Simulation summary

According to PET-OMat-S (machine-learned potential), trigonal InCdMoF6 in P312 has a mean atomic volume of 19.2 Å3/atom.
At the r2SCAN meta-GGA level, monoclinic NiCa2Sr in C2/m shows a mean atomic volume of 33.9 Å3/atom.
At the HSE06 hybrid DFT level, cubic Hf3MgN4 in Pm-3m shows a mean atomic volume of 11.3 Å3/atom.
At the r2SCAN meta-GGA level, trigonal In2LaGe2 in P-3m1 shows a mean atomic volume of 26.1 Å3/atom.
At the PET-OMat-S (machine-learned potential) level, La2ScInN in P4/mmm shows a mean atomic volume of 24.3 Å3/atom.
At the r2SCAN+SOC level, Ag6CdGe in P4/mmm shows a mean atomic volume of 17.6 Å3/atom.
In the lab, Ag2Se (P212121) shows a volume of 19.80 Å³/atom (diffraction). According to PET-OMAD-S (machine-learned potential), Ag2Se in Pnma has a mean atomic volume of 19.4 Å3/atom.
According to r2SCAN+rVV10, monoclinic BiIn3Te in P21/m has a mean atomic volume of 31.9 Å3/atom.
According to AM05, cubic Pt3NiSi8 in Pm-3m (biaxial ε∥ = -1.2%, (110) plane) has a mean atomic volume of 15.0 Å3/atom.
At the PET-OMAD-S (machine-learned potential) level, CaCu6Si2 in P4/mmm shows a mean atomic volume of 13.8 Å3/atom.
According to AM05, Au4Ga3Sb3 in P3m1 has a mean atomic volume of 21.9 Å3/atom.
At the r2SCAN meta-GGA level, hexagonal In4Au6Ba in P-6 shows a mean atomic volume of 22.4 Å3/atom.
At the r2SCAN meta-GGA level, monoclinic W2VCN2 in C2 shows a mean atomic volume of 9.7 Å3/atom.
At the vdW-DF3-opt2 level, L12 AlPt3 (biaxial ε∥ = -0.8%, (110) plane) shows a mean atomic volume of 14.7 Å3/atom.
At the r2SCAN meta-GGA level, LaAgZnAl2 in Imm2 shows a mean atomic volume of 20.8 Å3/atom.
At the r2SCAN meta-GGA level, cubic Cd3SrCs4F12 in Im-3m shows a mean atomic volume of 18.8 Å3/atom.
According to GGA-PBEsol, hexagonal Ti4N2AsSb in P-6m2 has a mean atomic volume of 13.3 Å3/atom.
At the GGA-PBEsol level, Ba2SrPbPt2O6 in Cm (-0.8% biaxial strain in the (010) plane) shows a mean atomic volume of 16.0 Å3/atom.
Experimentally, Na3Sb (P63/mmc) has a volume of 29.48 Å³/atom (diffraction). According to AM05, Na3As-type Na3Sb has a mean atomic volume of 29.4 Å3/atom.
According to r2SCAN+rVV10, rhombohedral Sb4S3 in R-3m (biaxial ε∥ = -2%, (0001) plane) has a mean atomic volume of 26.5 Å3/atom.
At the rev-vdW-DF2 level, monoclinic SnSiS2Se2 in C2/m shows a mean atomic volume of 22.8 Å3/atom.
At the r2SCAN meta-GGA level, orthorhombic Ag3Pd2Ba3 in Cmcm shows a mean atomic volume of 29.9 Å3/atom.
Measurements on SnAu (P63/mmc) find a volume of 22.35 Å³/atom (diffraction). According to GGA-PBEsol, delta-SnAu has a mean atomic volume of 22.6 Å3/atom.
According to r2SCAN meta-GGA, La32SiN31 in Pm-3m has a mean atomic volume of 19.0 Å3/atom.